Formula  Symmetry  Case  Method  Remark  Result  experimental value
delafossite SmCuO₂  -  at 600 K  r2SCAN  -  κL 4.8 W/(m·K); lattice thermal conductivity without isotope scattering 4.9 W/(m·K); κph with boundary scattering for 100 nm grains 3.2 W/(m·K); lattice thermal diffusivity 2.0 mm²/s; CV per unit volume 2.38 MJ/(m³ K); mode-heat-capacity-weighted average anharmonic linewidth as a percentage of frequency 7.1  -
Ti(AsO₄)F  C2/c  at 300 K  r2SCAN  -  κL,a 7.4 W/(m·K); κL along b 2.9 W/(m·K); lattice thermal conductivity along the c axis 7.0 W/(m·K)  -
Ba₄Ir₃NbO₁₂  R3̄m  at 600 K  r2SCAN  -  κL 2.4 W/(m·K); lattice thermal conductivity without isotope scattering 2.4 W/(m·K); κph with boundary scattering for 100 nm grains 2.1 W/(m·K); lattice thermal diffusivity 0.84 mm²/s; CV per unit volume 2.82 MJ/(m³ K); mode-heat-capacity-weighted average anharmonic linewidth as a percentage of frequency 3.3  -
GdLu₃S₆  P2₁/m  at 600 K  r2SCAN  -  κL 1.7 W/(m·K); lattice thermal conductivity without isotope scattering 1.7 W/(m·K); κph with boundary scattering for 100 nm grains 1.4 W/(m·K); lattice thermal diffusivity 0.91 mm²/s; CV per unit volume 1.83 MJ/(m³ K); mode-heat-capacity-weighted average anharmonic linewidth as a percentage of frequency 3.9  -
Ba₆PtRu₂O₁₂Cl₂  P3̄m1  at 300 K  r2SCAN  -  κL 1.1 W/(m·K); lattice thermal conductivity without isotope scattering 1.1 W/(m·K); κph with boundary scattering for 100 nm grains 0.99 W/(m·K); lattice thermal diffusivity 0.62 mm²/s; CV per unit volume 1.80 MJ/(m³ K); mode-heat-capacity-weighted average anharmonic linewidth as a percentage of frequency 4.0  -
Ge2P2S6  P21/c  at 600 K  r2SCAN  -  κL,a 1.4 W/(m·K); κL along b 0.55 W/(m·K); lattice thermal conductivity along the c axis 0.93 W/(m·K)  -
CdSiN2  Pna21  at 300 K  r2SCAN  -  κL 27 W/(m·K); lattice thermal conductivity without isotope scattering 28 W/(m·K); κph with boundary scattering for 100 nm grains 7.5 W/(m·K); lattice thermal diffusivity 11 mm²/s; CV per unit volume 2.32 MJ/(m³ K); mode-heat-capacity-weighted average anharmonic linewidth as a percentage of frequency 0.85  -
Mg₂TaMoO₆  R3  at 300 K  r²SCAN+U  -  κL 9.1 W/(m·K); lattice thermal conductivity without isotope scattering 9.1 W/(m·K); κph with boundary scattering for 100 nm grains 5.0 W/(m·K); lattice thermal diffusivity 3.2 mm²/s; CV per unit volume 2.81 MJ/(m³ K); mode-heat-capacity-weighted average anharmonic linewidth as a percentage of frequency 1.6  -
Sr3Ta2O8  C2/c  at 300 K  r2SCAN  -  κL,a 4.0 W/(m·K); κL along b 3.6 W/(m·K); lattice thermal conductivity along the c axis 4.4 W/(m·K)  -
Cd2Sn2SbAs3  C2  at 600 K  r²SCAN+rVV10  -  κL,a 2.3 W/(m·K); κL along b 2.2 W/(m·K); lattice thermal conductivity along the c axis 2.5 W/(m·K)  -
TiSn(PO₄)₂  P2₁/m  at 300 K  r2SCAN  -  κL,a 3.0 W/(m·K); κL along b 3.5 W/(m·K); lattice thermal conductivity along the c axis 2.1 W/(m·K)  -
Tm(SeO₃)Cl  Pnma  at 600 K  r2SCAN  -  κL 1.3 W/(m·K); lattice thermal conductivity without isotope scattering 1.3 W/(m·K); κph with boundary scattering for 100 nm grains 1.1 W/(m·K); lattice thermal diffusivity 0.59 mm²/s; CV per unit volume 2.17 MJ/(m³ K); mode-heat-capacity-weighted average anharmonic linewidth as a percentage of frequency 6.3  -
BaCaAg₂P₂  P3̄m1  at 300 K  r2SCAN  -  κL,a 3.0 W/(m·K); κL along b 3.0 W/(m·K); lattice thermal conductivity along the c axis 1.9 W/(m·K)  -
Mg2Ta2O7  P-1  at 300 K  r2SCAN  -  κL 3.9 W/(m·K); lattice thermal conductivity without isotope scattering 3.9 W/(m·K); κph with boundary scattering for 100 nm grains 3.1 W/(m·K); lattice thermal diffusivity 1.6 mm²/s; CV per unit volume 2.43 MJ/(m³ K); mode-heat-capacity-weighted average anharmonic linewidth as a percentage of frequency 3.2  -
Au₂O(SeO₃)₂  Pba2  at 300 K  r²SCAN+rVV10  -  κL 3.2 W/(m·K); lattice thermal conductivity without isotope scattering 3.2 W/(m·K); κph with boundary scattering for 100 nm grains 2.4 W/(m·K); lattice thermal diffusivity 1.5 mm²/s; CV per unit volume 2.18 MJ/(m³ K); mode-heat-capacity-weighted average anharmonic linewidth as a percentage of frequency 1.6  -
InAlO2  R-3m  at 300 K  r2SCAN  These force constants put the top of the spectrum at 704 cm⁻¹, where frozen waves give 798, so the fit is doubtful; metallic, and in good metals electrons carry most of the heat; the lattice part leaves out scattering by electrons, so may be too high  κL,a 42 W/(m·K); κL along b 42 W/(m·K); lattice thermal conductivity along the c axis 24 W/(m·K)  -
YSc(BO₃)₂  R3̄  at 600 K  r2SCAN  -  κL,a 4.8 W/(m·K); κL along b 4.8 W/(m·K); lattice thermal conductivity along the c axis 3.8 W/(m·K)  -
Mn₃Ga₂O₈  C2/m  at 300 K  r²SCAN+U  -  κL,a 9.5 W/(m·K); κL along b 16 W/(m·K); lattice thermal conductivity along the c axis 9.3 W/(m·K)  -
CsLaCdTe₃  Cmcm  at 300 K  r²SCAN+rVV10  -  κL 0.85 W/(m·K); lattice thermal conductivity without isotope scattering 0.86 W/(m·K); κph with boundary scattering for 100 nm grains 0.70 W/(m·K); lattice thermal diffusivity 0.83 mm²/s; CV per unit volume 1.03 MJ/(m³ K); mode-heat-capacity-weighted average anharmonic linewidth as a percentage of frequency 2.5  -
CuCrZrS₄  Cm  at 300 K  r2SCAN  -  κL,a 2.3 W/(m·K); κL along b 4.6 W/(m·K); lattice thermal conductivity along the c axis 3.1 W/(m·K)  -
EuMg2Bi2  P-3m1  at 300 K  r²SCAN+rVV10  -  κL 6.2 W/(m·K); lattice thermal conductivity without isotope scattering 6.3 W/(m·K); κph with boundary scattering for 100 nm grains 4.2 W/(m·K); lattice thermal diffusivity 4.8 mm²/s; CV per unit volume 1.29 MJ/(m³ K); mode-heat-capacity-weighted average anharmonic linewidth as a percentage of frequency 0.73  thermal conductivity 3.9 W/(m K) (polycrystal, 305 K, less the electrons' part)
GaCrSe₃  Cmc2₁  at 300 K  r²SCAN+rVV10  -  κL,a 18 W/(m·K); κL along b 1.4 W/(m·K); lattice thermal conductivity along the c axis 13 W/(m·K)  -
CaP  P-62m  at 600 K  r2SCAN  -  κL,a 4.1 W/(m·K); κL along b 4.1 W/(m·K); lattice thermal conductivity along the c axis 4.3 W/(m·K)  -
TbOCl  P4/nmm  at 300 K  r2SCAN  -  κL 5.6 W/(m·K); lattice thermal conductivity without isotope scattering 5.7 W/(m·K); κph with boundary scattering for 100 nm grains 4.6 W/(m·K); lattice thermal diffusivity 2.7 mm²/s; CV per unit volume 2.10 MJ/(m³ K); mode-heat-capacity-weighted average anharmonic linewidth as a percentage of frequency 2.2  -